Crystal	Symmetry	lab value	Theory	Remark	Result
Ag16PdIn15Te24Se8	P1	-	r²SCAN+rVV10	-	maximum local moment m$_{max}$ 0.66 μ_B; volume magnetization μ$_{0M}$ 0.00 T; energy advantage of parallel spin alignment over the best alternative arrangement -32 meV per magnetic atom
GaCoHf	P$\bar{6}$2m, No. 189	-	r2SCAN	the magnetic order is undecided	maximum local moment m$_{max}$ 0.90 μ_B; volume magnetization μ$_{0M}$ 0.07 T; magnitude of the spin polarization at the Fermi level 0.00 %; energy advantage of parallel spin alignment over the best alternative arrangement -19 meV per magnetic atom
L12 Pt$_3$Cr	-	ordered moment = 2.22 μB (for Cr, 300 K, ordered alloy), net moment = 0.63 μB/atom (from the magnetisation, on an annealed alloy)	r2SCAN	the magnetic order is undecided	maximum local moment m$_{max}$ 3.14 μ_B; volume magnetization μ$_{0M}$ 0.00 T; magnitude of the spin polarization at the Fermi level 0.00 %; energy advantage of parallel spin alignment over the best alternative arrangement -5 meV per magnetic atom
TaTiO$_4$	Cmm2, No. 35	-	r2SCAN	the magnetic order is undecided	maximum local moment m$_{max}$ 0.66 μ_B; volume magnetization μ$_{0M}$ 0.17 T; magnitude of the spin polarization at the Fermi level 100 %; energy advantage of parallel spin alignment over the best alternative arrangement 1 meV per magnetic atom